Simulation summary

Task: estimate the r2SCAN result for IrAmRa$_2$O$_6$ in Fm$\bar{3}$m.
Answer: average partial charge on radium by Bader partitioning 1.62 e, average partial charge on americium by Bader partitioning 2.10 e, average partial charge on iridium by Bader partitioning 1.88 e and average partial charge on oxygen by Bader partitioning -1.20 e

Task: estimate the r2SCAN result for In$_2$Cu$_2$Mg in Pmmn.
Answer: enthalpy of formation -0.11 eV per atom

Q: What does G0W0 from r2SCAN, with the vacuum from r2SCAN give for the (010) surface of CaAlGeN3 in Cc?
A: The G0W0 ionization potential of the most stable surface is 6.31 eV and the surface one-shot GW electron affinity at the most stable facet is 1.27 eV.

Task: estimate the OFR2 result for cubic inverse Heusler GaIrMn$_2$.
Answer: enthalpy of formation -0.28 eV per atom

Q: What does r2SCAN+U shifted to the HSE06 gap give for UCa$_2$Rb$_3$O$_6$ in C2/m?
A: The zero-frequency electronic refractive index is 1.82, the optical dielectric constant is 3.32, the 589 nm refractive index is 1.85, the long-wavelength birefringence is 0.041, the birefringence (λ = 589 nm) is 0.044 and the Abbe's number is 39.

Q: What does r2SCAN+rVV10 give for Fm$\bar{3}$m CaF$_2$ (110)/F$\bar{4}$3m ZnSe (110)?
A: The ideal work of separation (W$_{sep}$) is 0.72 J m⁻², the shortest film–substrate distance is 2.05 Å and the dipole potential step across the interface is -1.99 eV.

Q: What does PBEsol give for AlGa$_4$SbAs$_4$ in R3m (remark: without LO-TO splitting)?
A: The ω$_{max}$(Γ) is 339 1/cm.

Q: What does r2SCAN, intrinsic part, bands filled at 300 K give for Pt7Al3O6 in R-3m?
A: The σ$_{SH}$ (r2SCAN, spin ∥ spin current) is 643 ħ/e S/cm and the spin Hall conductivity σ$_{SH}$ from the r2SCAN meta-GGA is 579 ħ/e S/cm.

Q: What does HISS give for a (001)-oriented VOF surface in P4$_1$2$_1$2 (12.1 Å thick)?
A: The magnetic moment per atom is 0.67 μ_B/atom.

Q: What does SCAN give for AcNaPo$_2$ in R$\bar{3}$m?
A: The calculated energy gap is 1.71 eV.

Q: What does r2SCAN + SOC give for AgYSrTe$_2$Se in Cmcm (remark: The undoped crystal's own electrons and holes change the coefficient by 10 μV/K or more up to 10¹⁸ per cm³ at 900 K, and the second set's often at heavier doping and lower temperature too. Those values hang on the gap, and on giving electrons and holes the same relaxation time. r2SCAN usually makes a gap too narrow. HSE06 gives these bands a gap of 1.37 eV)?
A: The intrinsic electrical conductivity divided by the relaxation time at 600 K is 0.00011 ×10¹⁸ per Ω m s and the intrinsic electrical conductivity divided by the relaxation time at 900 K is 0.0069 ×10¹⁸ per Ω m s.

Task: estimate the r2SCAN result for Ca5Al in Pnma.
Answer: aluminum site moment 0.12 μ_B

Q: What does r2SCAN give for Sr4Pd3Ag in Pmm2?
A: The R at λ = 450 nm is 45 %, the R at λ = 550 nm is 48 %, the R at λ = 633 nm is 50 % and the R at λ = 650 nm is 50 %.

Q: What does PBEsol give for ThSiSe in I4/mmm (+3% shear, axes [110] and [001])?
A: The DOS near E$_F$ (about ±0.2 eV) is 0.168 states/eV per atom, the strain-induced change in total energy is 3.874 meV per atom and the shear stress σ$_s$ is 1.815 GPa.

Q: What does r2SCAN give for TlSr$_6$Li in I4/mmm?
A: The D(E$_F$) with spin-orbit interaction is 0.50 per eV per atom.

Task: estimate the AMSET without the carriers' screening of phonons (r2SCAN's bands fitted to HSE06's, with spin-orbit coupling) result for Bi2MgTe4 in R-3m.
Answer: μ$_p$ at 600 K from AMSET 28 cm² V⁻¹ s⁻¹, AMSET-calculated p-type power factor maximized over carrier concentration at 600 K 6.4 μW/(cm K²), S (AMSET, p = 10¹⁹ cm⁻³, T = 600 K) 251 uV/K, dimensionless figure of merit at 600 K, optimized over hole concentration, for an assumed phonon thermal conductivity 0.31, AMSET-calculated p-type mobility at 600 K along the axis with the second-highest mobility 40 cm² V⁻¹ s⁻¹ and Fröhlich scattering rate for holes in the pristine material at 600 K 133.1 per ps

Q: What does r2SCAN give for Pa$_3$Sc$_3$LiS$_8$ in R$\bar{3}$m?
A: The 3d-projected electron count per Sc site in the occupied bands is 1.8, the 6d-projected electron count per Pa site in the occupied bands is 2.7, the 5f-projected electron count per Pa site in the occupied bands is 1.8, the band center ε_5f − E$_F$ of occupied Pa states is -1.33 eV, the 3p-projected electron count per S site in the occupied bands is 4.5 and the band center ε_3p − E$_F$ of occupied S states is -4.73 eV.

Q: What does r2SCAN give for Al$_4$CuPt$_3$Sr$_2$ in P$\bar{4}$m2?
A: The C$_{11}$ is 139 GPa, the C$_{12}$ is 65.7 GPa, the C$_{13}$ is 86.8 GPa, the C$_{33}$ is 127 GPa and the C$_{66}$ is 17.6 GPa.

Q: What does r2SCAN+rVV10 give for Pm$\bar{3}$m TmMg (110)/P6$_3$/mmc AuSn (0001)?
A: The shortest film–substrate distance is 2.63 Å.

Task: estimate the TPSSh result for Zn$_4$CdSe$_5$ in I$\bar{4}$m2 (with the lattice vectors of PbZn$_4$Se$_5$).
Answer: calculated energy gap 1.58 eV
Measurements on Cd0.2Zn0.8Se (alloy, zincblende, F-43m) find a band gap of 2.37 eV (film, 300 K, spectroscopic ellipsometry).

Task: estimate the r2SCAN+rVV10 result for V$_2$NiSe$_4$ in P$\bar{3}$m1.
Answer: magnetic moment per atom 0.00 μ_B/atom

Q: What does r2SCAN + SOC give for YNi11Si in C2/m?
A: The spin magnetisation is 0.39 T.

Q: What does r2SCAN give for Ru$_2$MoV$_3$ in Cmmm?
A: The C$_{44}$ is 102 GPa, the C$_{55}$ is 103 GPa and the C$_{66}$ is 144 GPa.

Task: estimate the r2SCAN result for Ba6SnGe2 in Immm.
Answer: number of electrons per f.u. not assigned to any atom 0.44